crystal; symmetry; theory; remark; result
BaCu2CrS4; I222; r²SCAN; -; "energy above the convex hull 123 meV/atom; cohesive energy E_c 4.11 eV atom⁻¹; density ρ 4.09 g/cm³"
Na8Sb2S; C2/m, no. 12; r2SCAN+rVV10; -; "energy above the convex hull 40 meV/atom; cohesive energy E_c 2.33 eV atom⁻¹; density ρ 2.65 g/cm³; formation energy E_f calculated with spin–orbit coupling (SOC) -0.715 eV atom⁻¹"
Tl3La2PmS6; C2/m, no. 12; r2SCAN+rVV10; 4f levels left out; "energy above the convex hull 7 meV/atom; density ρ 6.01 g/cm³; formation energy E_f calculated with spin–orbit coupling (SOC) -1.688 eV atom⁻¹"
AgZn2F5; Cmcm, no. 63; r²SCAN; -; "energy above the convex hull 34 meV/atom; cohesive energy E_c 3.48 eV atom⁻¹; density ρ 5.38 g/cm³"
Fe4P6ON12; I-43m, no. 217; r²SCAN; -; "energy above the convex hull 0.0 meV/atom; cohesive energy E_c 4.86 eV atom⁻¹; density ρ 3.77 g/cm³"
TlPaTiO5; C2/c, no. 15; r²SCAN; -; "energy above the convex hull 37 meV/atom; cohesive energy E_c 6.47 eV atom⁻¹; density ρ 6.75 g/cm³; formation energy E_f calculated with spin–orbit coupling (SOC) -3.048 eV atom⁻¹"
AgMnRhCl6; P-31c; r2SCAN+U; -; "energy above the convex hull 11 meV/atom; density ρ 3.93 g/cm³"
Tl3HCl4; Pmn2_1, no. 31; r2SCAN+rVV10; -; "energy above the convex hull 44 meV/atom; cohesive energy E_c 2.86 eV atom⁻¹; density ρ 5.81 g/cm³; formation energy E_f calculated with spin–orbit coupling (SOC) -0.965 eV atom⁻¹"
Sr3CaCu4O8; Pmmm, no. 47; r²SCAN; -; "energy above the convex hull 17 meV/atom; cohesive energy E_c 4.80 eV atom⁻¹; density ρ 5.56 g/cm³"
Li4Dy3ScS8; R-3m, no. 166; r²SCAN; -; "energy above the convex hull 9 meV/atom; density ρ 4.29 g/cm³"
TlAt5; Cm; r2SCAN+rVV10; -; "energy above the convex hull 55 meV/atom; density ρ 7.30 g/cm³; formation energy E_f calculated with spin–orbit coupling (SOC) -0.090 eV atom⁻¹"
K3USb3Se8; R-3m; r2SCAN+rVV10; -; "energy above the convex hull 23 meV/atom; cohesive energy E_c 3.52 eV atom⁻¹; density ρ 4.87 g/cm³; formation energy E_f calculated with spin–orbit coupling (SOC) -0.929 eV atom⁻¹"
C14H14Br2N4Pb; P2/c, no. 13; r2SCAN+rVV10; -; "energy above the convex hull 220 meV/atom; cohesive energy E_c 4.81 eV atom⁻¹; density ρ 2.20 g/cm³; formation energy E_f calculated with spin–orbit coupling (SOC) -0.061 eV atom⁻¹"
K3Y3NpSe8; R-3m, no. 166; r2SCAN+rVV10; -; "energy above the convex hull 17 meV/atom; cohesive energy E_c 4.78 eV atom⁻¹; density ρ 4.56 g/cm³; formation energy E_f calculated with spin–orbit coupling (SOC) -1.957 eV atom⁻¹"
Ba2UPuO6; I4/m, no. 87; r2SCAN+U; One compound that might be among its lowest competing phases, Ba17U11O42 (from the Materials Project, space group P-1, with 70 atoms in its primitive cell), went uncalculated, so the energy above the hull may be too low; energy above the convex hull 0.0 meV/atom
Rb6AlP3; P2_1/m, no. 11; r2SCAN+rVV10; -; "energy above the convex hull 0.0 meV/atom; cohesive energy E_c 2.45 eV atom⁻¹; density ρ 3.31 g/cm³"
K2Ir(IO3)6; R-3, no. 148; r²SCAN; -; "energy above the convex hull 0.0 meV/atom; cohesive energy E_c 3.11 eV atom⁻¹; density ρ 5.27 g/cm³; formation energy E_f calculated with spin–orbit coupling (SOC) -0.599 eV atom⁻¹"
NaAcP2S6; P-1, no. 2; r²SCAN; -; "energy above the convex hull 0.0 meV/atom; cohesive energy E_c 4.06 eV atom⁻¹; density ρ 3.30 g/cm³; formation energy E_f calculated with spin–orbit coupling (SOC) -1.152 eV atom⁻¹"
Fr2CuMnS4; Fddd, no. 70; r2SCAN+rVV10; -; "energy above the convex hull 17 meV/atom; density ρ 4.93 g/cm³; formation energy E_f calculated with spin–orbit coupling (SOC) -0.950 eV atom⁻¹"
Cs4LaCe3S8; R-3m, no. 166; r2SCAN+rVV10; -; "energy above the convex hull 3 meV/atom; cohesive energy E_c 4.96 eV atom⁻¹; density ρ 4.41 g/cm³"
CsSrF3; R-3c, no. 167; r²SCAN; -; "energy above the convex hull 15 meV/atom; cohesive energy E_c 4.69 eV atom⁻¹; density ρ 4.30 g/cm³"
KNaSn2F6; R3; r²SCAN; -; "energy above the convex hull 53 meV/atom; cohesive energy E_c 4.01 eV atom⁻¹; density ρ 3.73 g/cm³; formation energy E_f calculated with spin–orbit coupling (SOC) -2.628 eV atom⁻¹"
Ba2CrTaS6; R-3m, no. 166; r²SCAN; -; "energy above the convex hull 29 meV/atom; cohesive energy E_c 4.99 eV atom⁻¹; density ρ 5.03 g/cm³; formation energy E_f calculated with spin–orbit coupling (SOC) -1.668 eV atom⁻¹"
Cs4Hg2ZnBi2; C2/m, no. 12; r2SCAN+rVV10; -; "energy above the convex hull 55 meV/atom; cohesive energy E_c 1.64 eV atom⁻¹; density ρ 5.90 g/cm³; formation energy E_f calculated with spin–orbit coupling (SOC) -0.373 eV atom⁻¹"
Li3RuO4; P2/c, no. 13; r²SCAN; -; "energy above the convex hull 0.0 meV/atom; cohesive energy E_c 4.61 eV atom⁻¹; density ρ 4.35 g/cm³"
LiV2O6H; C2/c; r²SCAN; -; "energy above the convex hull 41 meV/atom; cohesive energy E_c 5.28 eV atom⁻¹; density ρ 2.82 g/cm³"
CsRbIn2Cl8; I-4, no. 82; r2SCAN+rVV10; -; "energy above the convex hull 52 meV/atom; cohesive energy E_c 3.21 eV atom⁻¹; density ρ 3.08 g/cm³"
Ba(SH)2; Pnma, no. 62; r²SCAN; -; "energy above the convex hull 14 meV/atom; cohesive energy E_c 3.63 eV atom⁻¹; density ρ 2.87 g/cm³"
Na5NiO2(CO3); Pmm2, no. 25; r2SCAN+U; -; "energy above the convex hull 53 meV/atom; density ρ 2.49 g/cm³"
Ca6Si2NH; P2_1/c, no. 14; r²SCAN; -; "energy above the convex hull 0.0 meV/atom; cohesive energy E_c 3.63 eV atom⁻¹; density ρ 2.34 g/cm³"
Li10N3Br; P-6m2, no. 187; r²SCAN; -; "energy above the convex hull 0.0 meV/atom; cohesive energy E_c 2.89 eV atom⁻¹; density ρ 1.76 g/cm³"
CsNa2Sb; Pmmn, no. 59; r2SCAN+rVV10; -; "energy above the convex hull 5 meV/atom; cohesive energy E_c 2.02 eV atom⁻¹; density ρ 3.28 g/cm³; formation energy E_f calculated with spin–orbit coupling (SOC) -0.563 eV atom⁻¹"